Simulation summary

| Formula | Symmetry | System | Theory | Volume [Å³ per atom] | expt. |
|---|---|---|---|---|---|
| Ir2Ho5O12 | C2/m, #12 | - | r2SCAN meta-GGA | 13.0 | - |
| Pd9FeTi2 | P4/mmm, #123 | - | PET-OMat-S (machine-learned potential) | 15.0 | - |
| ReTa3S8 | P-6m2, #187 | +4.5% biaxial strain in the (0001) plane | rev-vdW-DF2 | 20.5 | - |
| IrScTe3 | Pna21, #33 | no spin | r2SCAN meta-GGA | 24.9 | - |
| Co5Fe | Cmmm, #65 | - | r2SCAN+rVV10 | 10.9 | - |
| InRuSc2 | P4/mmm, #123 | - | r2SCAN meta-GGA | 19.3 | volume 19.23 Å³/atom (293 K, diffraction) |
| AlGa2PSb2 | P3m1, #156 | +1% biaxial strain in the (10-10) plane | PET-OMat-S (machine-learned potential) | 27.4 | - |
| silver indium telluride (AgInTe2) | Pca21, #29 | - | r2SCAN meta-GGA | 34.4 | AgInTe2 (I-42d): volume 33.02 Å³/atom (diffraction) |
| B5N3PAs | Imm2, #44 | - | GFN1-xTB (tight binding) | 8.4 | - |
| Pd9CoHf2 | P4/mmm, #123 | - | BEEF-vdW | 16.0 | - |
| Rb3Ba2PaO6 | C2/m | - | r2SCAN meta-GGA | 20.7 | - |
| PbZn5S4Te2 | R3 | - | DFT (PBEsol) | 24.1 | - |
| LiCaCl3 | Cmc21 | - | rev-vdW-DF2 | 22.3 | - |
| GaCu2AgTe4 | Amm2, #38 | - | DFT (PBEsol) | 26.8 | - |
| ZnCuYCa | F-43m, #216 | - | HSEsol | 22.0 | - |
| SnCdAg2Se3Te | Cm, #8 | - | PET-OMat-S (machine-learned potential) | 30.3 | - |
| AlFe3Mn8Li4O16 | P-4m2, #115 | - | r2SCAN+U | 12.1 | - |
| IrCa4Sb | C2/c, #15 | - | r2SCAN meta-GGA | 30.0 | - |
| ZnMg2O3 | P3m1, #156 | at 12 GPa | PET-OMat-S (machine-learned potential) | 10.7 | - |
| Y4NiTe2Se | P2/m | - | r2SCAN+rVV10 | 26.1 | - |
| magnesium tungstate (MgWO4) | C2/c, #15 | - | r2SCAN+rVV10 | 11.7 | MgWO4 (P2/c): volume 10.98 Å³/atom (diffraction) |
| SnPb3Br8 | R-3m, #166 | - | r2SCAN+rVV10 | 34.9 | - |
| K8CsBr | P3m1, #156 | - | optB86b-vdW | 66.4 | - |
| KRbSbF5 | Cmcm, #63 | - | HSEsol | 18.0 | - |